Crystal & Symmetry & Case & Functional & Remark & Mean atomic volume [Å³/atom] & observed \\
\hline
tetragonal Ti$_{2}$MnCo$_{5}$B$_{2}$ & #127 & - & r²SCAN & - & 10.5 & - \\
tetragonal CuZn$_{2}$AlS$_{4}$ & #82 & - & r²SCAN & - & 18.9 & - \\
Al3InNP2As & Pm & - & DFT-LDA & - & 18.6 & - \\
cubic Ti$_{3}$Ir & #225 & - & r2SCAN-L & doubtful: the cells may be in different spin or electronic states, so their differences needn't come from the stated change & 15.5 & Ti3Ir (Pm-3n): volume 15.64 Å³/atom (diffraction) \\
orthorhombic AuBiOSe & #67 & - & OFR2 & - & 19.2 & - \\
orthorhombic Y$_{2}$Cu$_{3}$Au & #44 & - & r²SCAN & - & 19.5 & - \\
orthorhombic BiSbIn$_{2}$O$_{6}$ & #31 & uniaxial [001] strain of -1% & r²SCAN & - & 13.6 & - \\
Pt7Pd & Fm-3m & at 6 GPa & GFN1-xTB (tight binding) & - & 16.6 & - \\
orthorhombic Mg$_{6}$Rh$_{5}$Pd & #65 & - & r²SCAN & - & 14.9 & - \\
cubic Sc$_{3}$Rh$_{4}$In & #229 & - & r²SCAN & - & 16.4 & - \\
monoclinic Sr$_{2}$Y$_{2}$O$_{5}$ & #11 & - & r²SCAN & - & 15.4 & - \\
Ba3Hf2O7 & I4/mmm & - & PBE0 & - & 15.8 & - \\
tetragonal CaCu$_{2}$SiSe$_{4}$ & #121 & - & HSEsol & - & 22.6 & - \\
rhombohedral BiMgMn$_{2}$O$_{6}$ & #146 & - & r2SCAN+U & - & 10.9 & - \\
AgCu3 & Pmmm & - & DFT-LDA & - & 12.3 & - \\
BaLa2MnSe5 & I4/mcm & - & r2SCAN+rVV10 & - & 27.4 & - \\
cubic NbNi$_{4}$Ag & #216 & - & r²SCAN & - & 12.4 & - \\
Ca2Pd4GeSi & P-3m1 & - & r²SCAN & - & 19.3 & - \\
cuprostibite (Cu$_{2}$Sb) & - & - & MS2 & - & 15.8 & volume 16.28 Å³/atom (diffraction) \\
monoclinic Ba$_{16}$Ti$_{7}$SiSe$_{32}$ & #8 & - & HSEsol & - & 30.2 & - \\
NaIn2TiBr6 & P-1 & - & r2SCAN+U+rVV10 & - & 30.2 & - \\
YNiB2 & Amm2 & +1.5% uniaxial strain along [100] & CHGNet 0.3.0 (machine-learned potential) & - & 13.8 & - \\
orthorhombic ZrPd$_{2}$Al & #71 & - & HSE03 & - & 16.6 & - \\
hexagonal Sc$_{6}$Os$_{6}$Ge$_{4}$BAs & #189 & - & r²SCAN & - & 15.5 & - \\
cubic Ni$_{3}$AgAl$_{4}$ & #229 & - & GAM & - & 13.2 & - \\
rhombohedral YAu$_{4}$Ga$_{2}$Al & #166 & - & r²SCAN & - & 18.6 & - \\
monoclinic (O$_{2}$)Al$_{2}$F$_{8}$ & #4 & - & r2SCAN+rVV10 & - & 11.3 & - \\
chalcopyrite CuAlSe$_{2}$ & - & biaxial ε$_{∥}$ = -1%, (100) plane & r²SCAN & - & 21.4 & unstrained CuAlSe2 (I-42d): volume 21.54 Å³/atom (diffraction) \\
monoclinic Pb$_{3}$SnS$_{2}$Se$_{2}$ & #12 & - & SevenNet-0 (machine-learned potential) & - & 28.0 & - \\
Zn2MnTa2O8 & C2/c & - & r2SCAN+U & - & 11.5 & volume 11.48 Å³/atom (diffraction) \\
orthorhombic KNaSrBr$_{4}$ & #74 & - & r2SCAN+rVV10 & - & 34.0 & - \\
monoclinic Fe$_{5}$Co$_{3}$Ni$_{2}$ & #10 & - & r²SCAN & - & 11.4 & - \\